Computed values

| compound | symmetry | case | experiment | theory | remark | result |
|---|---|---|---|---|---|---|
| SnV3O8 | Cm | - | - | r²SCAN+U and HSE06 | - | C46 -8.5 GPa |
| Sr4Zr3TiO12 | P-1 | substitutional Al impurity at the Ti site | - | r²SCAN with HSE06 band edges | further charges may be stable | ZPL energy for electron capture by the 0 charge state 3.26 eV; E_rel (e⁻ capture at q = 0) 1.27 eV; average phonon energy for electron capture in charge state 0 54 meV; Huang–Rhys factor S (lower bound, electron capture, q = 0) 23.3; classical barrier for nonradiative electron capture in the 0 charge state 0.78 eV; vertical emission energy for radiative electron capture by the 0 state 1.99 eV |
| Ti2Te | Pnnm | - | - | DFT-r2SCAN | - | average atomic basin volume of titanium from Bader analysis 14.2 Å^3; average atomic basin volume of tellurium from Bader analysis 29.4 Å^3 |
| Ni2Zn3 | P4/mmm | - | - | DFT-r2SCAN | - | real part ε1 of the complex permittivity for 633 nm light -8.7; ε2 at 633 nm 15 |
| MgZn2BeO4 | I-42m | - | - | DFT-r2SCAN | - | lattice thermal conductivity along the most conductive direction at 300 K (BTE, r2SCAN) 30.18 W/(m·K) |
| Ba3ZnON2 | P4/mmm | - | - | DFT-r2SCAN | - | average second-order on-site IFC of Ba atoms 80 N/m; average second-order on-site IFC of Zn atoms 226 N/m; average second-order on-site IFC of O atoms 53 N/m; average second-order on-site IFC of N atoms 132 N/m |
| P-3m1 PtSe2(0001) on F-43m BP(111)B | - | - | - | r²SCAN+rVV10 with HSE06 band edges | this method failed a lab check: a barrier's change between two metals on one substrate | n-type barrier height 1.14 eV; p-type barrier height 0.815 eV |
| Li2Rh2GeO6 | C2/m | - | - | r²SCAN shifted to the HSE06 gap | - | long-wavelength limit of the optical refractive index n∞ 2.17; high-frequency dielectric constant ε∞ 4.71; index of refraction n for 589 nm light 2.24; Δn (long-wavelength limit) 0.301; 589 nm birefringence 0.339; V-number 24 |
| junction between Al0.0625Ga0.9375As0.625P0.375 and AlP0.375As0.625 on GaAs(001) | - | - | - | HSE06 + SOC | - | conduction band offset of AlP0.375As0.625 with respect to Al0.0625Ga0.9375As0.625P0.375 -0.292 eV; valence band offset of Al0.0625Ga0.9375As0.625P0.375 with respect to AlP0.375As0.625 0.558 eV; theoretical Eg(Al0.0625Ga0.9375As0.625P0.375) 1.669 eV; theoretical Eg(AlAs0.625P0.375) 1.935 eV |
| BaZnAsF | P4/nmm | - | - | DFT-r2SCAN | - | theoretical electronic band gap 0.6 eV |
| N | P63/mmc | at 0.5 GPa | N2 (Pa-3): optical gap 8.5 eV (film, 6 K, VUV absorption) | DD-PBE0 | - | theoretical electronic band gap 13.9 eV |
| Pt7InSb2 | I4/mmm | - | - | DFT-r2SCAN | - | free-carrier plasma frequency 4.99 eV; r.m.s. Fermi speed 7.77 ×10⁵ m/s; product of resistivity and mean free path 16.3 ×10⁻¹⁶ Ω m²; min. plasma freq. 4.70 eV; maximum plasma frequency 5.54 eV; ρλ along the most favorable axis 13.8 ×10⁻¹⁶ Ω m² |
| Ag2InBSe4 | I-4 | - | - | DFT-r2SCAN | - | max. EO coefficient rij 5.79 pm/V; maximum electro-optic figure of merit n³r 136 pm/V; maximum electro-optic figure of merit n³r/ε (ε along the field) 11.9 pm/V |
| C21H14BrClN2 | P-1 | Cl vacancy, chemical potentials set by the host's decomposition products | - | r²SCAN+rVV10 with HSE06 band edges | further charges may be stable | defect formation energy of the 0 charge state for EF at the valence band edge 1.21 eV; defect formation energy of the -1 charge state for EF at the valence band edge 4.60 eV |
| Ta2NbW3 | Cmmm | neutral Ta-on-Nb antisite, supercell size: 36 atoms | - | DFT (LDA) | - | electronic DOS in a window of about ±0.4 eV centered on the Fermi energy 0.713 states/eV per atom |
| NdB6(111) (Pm-3m) grown on PaIr3(111) (Pm-3m) | - | - | - | r²SCAN+rVV10 | - | ideal work of separation (W_sep) 4.93 J/m²; shortest nearest-neighbor distance across the interface 2.24 Å; ΔΦ (NdB6 relative to PaIr3) -0.23 eV |